- bcc Li, uniaxial strain ∥ [001]: -1.2%: PBEsol cell volume per atom 20 Å³ per atom; vs observed: unstrained Li (Im-3m): volume 21.63 Å³/atom (293 K, diffraction)
- In2AgAsS2 (space group I-4m2), n-type carriers: HSE06 + SOC maximum power factor divided by relaxation time at 300 K 1.2 ×10¹⁰ W/(m K² s), maximum power factor divided by relaxation time at 600 K 3.4 ×10¹⁰ W/(m K² s), maximum power factor divided by relaxation time at 900 K 6.1 ×10¹⁰ W/(m K² s)